Within SevenNet-l3i5 (machine-learned potential), PtGdZnGe$_{2}$ [I$\bar{4}$m2] (with the lattice vectors of MgGdPtGe$_{2}$) (remark: without LO-TO splitting) is found to have a highest-frequency Γ mode without LO–TO splitting of 213 cm-1.
CuIrTa [Imm2, orthorhombic] was studied in SevenNet-0 (machine-learned potential) (remark: without LO-TO splitting), where its highest-frequency Γ mode without LO–TO splitting equals 195 cm-1.
Within DFT-r2SCAN, PSb$_{3}$Sc$_{4}$ [Cmmm, orthorhombic] (remark: without LO-TO splitting) is found to have a highest-frequency Γ mode without LO–TO splitting of 274 cm-1.
Within PET-OMAD-S (machine-learned potential), HfN$_{6}$Ti$_{4}$Zr [P4/mmm, tetragonal] (remark: without LO-TO splitting) is found to have a highest-frequency Γ mode without LO–TO splitting of 614 cm-1.
Within rVV10, S$_{4}$VW [Amm2, orthorhombic] (on the lattice of NbWS4) (remark: without LO-TO splitting) is found to have a highest-frequency Γ mode without LO–TO splitting of 394 cm-1.
Al$_{2}$Ru$_{4}$TiW [P4/mmm, tetragonal] was studied in PET-OMAD-S (machine-learned potential) (remark: without LO-TO splitting), where its highest-frequency Γ mode without LO–TO splitting equals 382 cm-1.
Within DFT-PBEsol, Cl$_{2}$LiO$_{4}$Sb$_{3}$ [Amm2, orthorhombic] (+3% biaxial strain in the (100) plane, other dimensions held) (remark: without LO-TO splitting) is found to have a highest-frequency Γ mode without LO–TO splitting of 552 cm-1.
Within DFT-PBEsol, Al$_{4}$Co$_{2}$Pd [Imm2, orthorhombic] (remark: without LO-TO splitting) is found to have a highest-frequency Γ mode without LO–TO splitting of 401 cm-1.
doubly ordered perovskite HoNaNiO$_{6}$W was studied in r²SCAN+U (remark: without LO-TO splitting), where its highest-frequency Γ mode without LO–TO splitting equals 860 cm-1.
AuCsSe$_{3}$ [C2/c, monoclinic] (+2.4% shear strain between [001] and [010]) was studied in DFT-PBEsol (remark: without LO-TO splitting), where its highest-frequency Γ mode without LO–TO splitting equals 236 cm-1. In the lab, unstrained AuCsSe3 (C2/c) shows a highest zone-centre phonon of 243 cm⁻¹ (powder, far-IR absorption).
FeIr$_{2}$ [P-3m1, trigonal] was studied in DFT-PBEsol (remark: without LO-TO splitting), where its highest-frequency Γ mode without LO–TO splitting equals 297 cm-1.
Sn3Si2Ge [Imm2] (-0.5% biaxial strain in the (001) plane) was studied in DFT-HSE06 (remark: without LO-TO splitting), where its highest-frequency Γ mode without LO–TO splitting equals 394 cm-1.
La$_{2}$Mn$_{2}$O$_{3}$Te$_{2}$ [I4/mmm, tetragonal] (-2.4% biaxial strain in the (100) plane) was studied in Hartree-Fock (remark: without LO-TO splitting), where its highest-frequency Γ mode without LO–TO splitting equals 482 cm-1.
Within r²SCAN+D3(BJ), chalcopyrite AgAlS$_{2}$ [I-42d, tetragonal] (at 1 GPa) (remark: without LO-TO splitting) is found to have a highest-frequency Γ mode without LO–TO splitting of 460 cm-1.
La$_{2}$Rh$_{3}$Zn [P6$_{3}$/mmc, hexagonal] was studied in PET-OMat-S (machine-learned potential) (remark: without LO-TO splitting), where its highest-frequency Γ mode without LO–TO splitting equals 224 cm-1.
Within PET-OMAD-S (machine-learned potential), Al$_{3}$InN$_{6}$Ti$_{2}$ [P1, triclinic] (remark: without LO-TO splitting) is found to have a highest-frequency Γ mode without LO–TO splitting of 672 cm-1.
Within r²SCAN+D3(BJ), Ba$_{2}$LaO$_{6}$Ta [C2/m, monoclinic] (-3% biaxial strain in the (001) plane) (remark: without LO-TO splitting) is found to have a highest-frequency Γ mode without LO–TO splitting of 807 cm-1.
Within DFT-PBEsol, Ag$_{2}$Au$_{2}$CaSi$_{4}$Sr [C222, orthorhombic] (on the lattice of SrCaAg2Cu2Si4) (remark: without LO-TO splitting) is found to have a highest-frequency Γ mode without LO–TO splitting of 487 cm-1.
Within r²SCAN+rVV10, FH$_{6}$NaO$_{6}$Te [R3, rhombohedral] (remark: without LO-TO splitting) is found to have a highest-frequency Γ mode without LO–TO splitting of 3247 cm-1.
InSiO3 [P-31m] was studied in SevenNet-l3i5 (machine-learned potential) (remark: without LO-TO splitting), where its highest-frequency Γ mode without LO–TO splitting equals 753 cm-1.
Within DFT-PBEsol, Cl$_{6}$KLiPd [P312, trigonal] (remark: without LO-TO splitting) is found to have a highest-frequency Γ mode without LO–TO splitting of 350 cm-1.
Within DFT-PBEsol, Heusler GaNi$_{2}$Ta (remark: without LO-TO splitting) is found to have a highest-frequency Γ mode without LO–TO splitting of 198 cm-1.
Al$_{2}$FeRh$_{3}$ [P4/mmm, tetragonal] (+3% uniaxial strain along [100]) was studied in SevenNet-l3i5 (machine-learned potential) (remark: without LO-TO splitting), where its highest-frequency Γ mode without LO–TO splitting equals 371 cm-1.
Cu7Al [Fm-3m] was studied in DFT-r2SCAN (remark: without LO-TO splitting), where its highest-frequency Γ mode without LO–TO splitting equals 319 cm-1.